At the HSE06 level, ZrAuGa intermetallic (space group P6₃/mmc) shows a cell volume per atom of 18.2 Å³ per atom.
According to r2SCAN+rVV10, BaSrAg₂Sb₂ (barium strontium silver antimonide) (space group P-3m1) has a bulk modulus B0 of 48 GPa.
At the r²SCAN level, Cr₂VTe₄ (chromium vanadium telluride) (space group C2/m) shows a ΔHf of -0.51 eV per atom.
At the r²SCAN level, Sb₄GaNAs₄ (space group I-4) shows a cell volume per atom of 24.7 Å³ per atom.
According to PET-MAD-S 1.6 (machine-learned potential), tetragonal RhTi (uniaxial strain ∥ [001]: -3%) has a strain energy per atom of 1.949 meV per atom and a uniaxial stress (tension positive) of -0.996 GPa.
At the r²SCAN level, Ni₅Ga₂Al intermetallic (space group I4/mmm) shows an ε1 at 633 nm of -8.1 and an imaginary part of the dielectric constant at a wavelength of 633 nm of 16.
According to r²SCAN, Ca₂HgSn intermetallic (space group Fm-3m) has a net magnetization of 0.00 μB per atom.
According to HSE06 + SOC, the InAsP (P content 56.25%)/InP interface grown on InP(110) has a conduction-band edge of the second layer above that of the first layer of 0.158 eV, a valence-band edge of the first layer above that of the second layer of 0.307 eV, a theoretical bandgap of the first layer of 0.919 eV and a theoretical bandgap of the second layer of 1.384 eV.
According to r²SCAN, Y₃Cu₄Zn₂ intermetallic (space group C2/m) has a perceptual lightness L* of 89, a color coordinate a* of -5, a CIELAB b* of 25 and a chroma in the CIE L*a*b* colour space of 25.
According to r²SCAN, La₃Pt₄Al₇ intermetallic (space group C2/m) has an elastic tensor component C44 of 54.9 GPa, an elastic tensor component C55 of 31.7 GPa, an elastic tensor component C66 of 36.5 GPa, an elastic tensor component C15 of -5.1 GPa, an elastic tensor component C25 of -6.1 GPa and an elastic tensor component C35 of 4.2 GPa.
According to r²SCAN, La₃PdGa₅O₁₄ (lanthanum palladium gallium oxide) (space group P321) has a ΔE_hull of 0.0 meV per atom, a cohesive energy of the solid of 5.50 eV per atom and a calculated density of 6.01 g/cm3.
At the r²SCAN level, Cd2OS (space group Cm) shows a Cd phonon band center of 107 cm⁻¹, an O phonon band center of 380 cm⁻¹ and a S phonon band center of 246 cm⁻¹.
According to r2SCAN+rVV10 shifted to the HSE06 gap, Rb₂PdP₂ (rubidium palladium phosphide) (space group Cmcm) has a refractive index n (λ → ∞) of 2.64, a high-frequency dielectric constant ε∞ of 6.97, a refractive index at 589 nm of 3.40, a long-wavelength birefringence of 0.465, a refractive-index anisotropy at 589 nm of 1.228 and a photon energy hν at the 1 per micron onset of direct absorption of 2.35 eV.
According to r2SCAN with HSE06 band edges, a substitutional fluorine impurity at the oxygen site in Y₃ScO₆ (yttrium scandium oxide) (space group Cmc2₁) (site 8b, x/a = 0.16, y/b = 0.01, z/c = 0.27) (remark: further charges may be stable) has a N_unpaired (q = +1) of 0.00 and a N_unpaired (q = 0) of 1.
According to r²SCAN, Hf₂ZrTaFe₈ intermetallic (space group P3m1) has a cell volume per atom of 14.4 Å³ per atom.
According to HSE06, Ag₃Zn₂TaO₆ (silver zinc tantalum oxide) (space group C2/m) has a theoretical minimum direct band gap of 2.64 eV and a theoretical band gap with SOC of 2.60 eV.
At the HSE06 level, K₂MnCr₂S₆ (potassium manganese chromium sulfide) (space group C2/m) shows a theoretical bandgap of 1.26 eV.
According to r2SCAN+rVV10, the NbSe₂/WSSe monolayer (Se side down) junction has an unrelaxed W_sep of 0.311 J m⁻², an interlayer distance of 3.44 angstrom, a WF of the contact of 5.75 eV and a shift of the vacuum level caused by the 2D overlayer of 0.200 eV.
At the r²SCAN level, Ba₂ZrNbO₆ (barium zirconium niobium oxide) (space group Fm-3m) (remark: without LO-TO splitting) shows a highest-frequency Γ mode without LO–TO splitting of 747 cm⁻¹.
At the r2SCAN+U level, Ag₂FeF₆ (silver iron fluoride) (space group C2/m) shows a ⟨q_Bader⟩(Ag) of 1.05 e, a ⟨q_Bader⟩(Fe) of 2.15 e and a ⟨q_Bader⟩(F) of -0.71 e.
At the HSE12s level, A15 Nb3Sn (space group Pm-3n) (-2% biaxial strain in the (110) plane) shows a cell volume per atom of 18.2 Å³ per atom. Experimentally, unstrained Nb3Sn (Pm-3n) has a volume of 18.42 Å³/atom (diffraction).
According to r2SCAN+rVV10, FeMo₂O₁₀ (space group P-1) has an elastic tensor component C44 of 33.2 GPa, an elastic tensor component C55 of 23.9 GPa, an elastic tensor component C66 of 11.3 GPa, an elastic tensor component C14 of 0.1 GPa, an elastic tensor component C15 of 0.5 GPa and an elastic tensor component C16 of 4.8 GPa.
According to r2SCAN+D4, Al₂SSe₂ (space group I4₁md) (remark: doubtful: it includes the strain energy of another functional's geometry) has a ΔHf of -1.05 eV per atom.
According to LDA, Ti₂Ru intermetallic (space group P-3m1) has a D(E) averaged from about 0.2 eV below to about 0.2 eV above EF of 1.475 states/eV per atom and a largest local spin magnetic moment μ_spin of 0.000 Bohr magnetons.